Calculated properties

crystal; symmetry; case; experiment; theory; remark; result
Zr2N2O(010); C2/m; thickness t = 8.5 Å; -; HSE06; -; computed smallest direct gap 2.505 eV
luzonite Cu3AsS4; -; pressure: 1.5 GPa; Cu3AsS4 (I-42m) at ambient pressure: band gap 1.2 eV; v2-sregTM; doubtful: the gap is so narrow that the bands may be crossed or inverted; computed smallest direct gap 0.131 eV
Ga3P2As; P3m1; -2.25% equibiaxial strain in (0001); -; PBEsol; -; computed smallest direct gap 1.286 eV
Al2OTe2; Imm2; -; -; HSEsol; -; "computed smallest direct gap 3.243 eV; hole mass (harmonic mean over directions) 1.227 m_e"